DFT results

Compound, Symmetry, Case, experiment, Method, Volume [Å³/atom]
Hf11Nb5N16, Cm, -, -, r2SCAN meta-GGA, 11.8
triclinic Ba2In2Sb2P, "P-1, triclinic", -, -, r²SCAN+rVV10, 31.4
cubic PdAuZn2, "Fm-3m, cubic", -, -, r2SCAN meta-GGA, 14.7
orthorhombic C6H8MnN8O4, "Pnnm, orthorhombic", -, "volume = 10.92 Å³/atom (293 K, diffraction)", r²SCAN+rVV10, 10.5
monoclinic Y6PTe3Se2, "C2/m, monoclinic", -, -, r²SCAN+rVV10, 26.1
tetragonal Li2PdAuCd4, "P4/mmm, tetragonal", -, -, r2SCAN meta-GGA, 17.6
AgPd5, C2/m, -, -, DFT (PBEsol), 14.9
triclinic BaAsF5, "P-1, triclinic", -, -, r2SCAN meta-GGA, 15.9
monoclinic Na3ZnB5O10, "P2_1/c, monoclinic", -, -, r2SCAN meta-GGA, 11.2
trigonal Hf6PtSn, "P3, trigonal", -, -, r2SCAN meta-GGA, 20.4
monoclinic CrTiF5, "C2/m, monoclinic", -, -, r²SCAN+U, 14.4
tetragonal ZrAuAl2, "P4/mmm, tetragonal", -, -, DFT (PBEsol), 17.1
InAl3Sb2P2, P3m1, -, -, DFT (PBEsol), 25.8
half-Heusler ZrPtSn, -, -1.5% axial strain in the [001] direction, -, DFT (PBEsol), 21.0
trigonal Y3Zn2Ga, "P-3m1, trigonal", +2.4% equibiaxial strain in (0001), -, DFT (PBEsol), 22.7
tetragonal Mg2SnS4, "I-42d, tetragonal", -, -, r²SCAN+rVV10, 21.3
orthorhombic NH4F·NH3, "Pca2_1, orthorhombic", -, -, r²SCAN+rVV10, 8.2
rhombohedral CeZnF6, "R-3, rhombohedral", -, -, r2SCAN meta-GGA, 15.6
cubic Zn2Sr, "Fd-3m, cubic", -, Zn2Sr (Imma): volume = 24.28 Å³/atom (diffraction), DFT (PBEsol), 21.6
Ba2SeF2, Fddd, -, -, r²SCAN+rVV10, 25.9
orthorhombic BaSrSi2, "Amm2, orthorhombic", -, -, r2SCAN meta-GGA, 29.8
tetragonal VCr8, "I4/mmm, tetragonal", -, -, r2SCAN meta-GGA, 12.9
hexagonal Sc5Si3N, "P6_3/mcm, hexagonal", -, -, r2SCAN meta-GGA, 17.2
rhombohedral CaGdCoNi3, "R3m, rhombohedral", -, -, r2SCAN meta-GGA, 15.4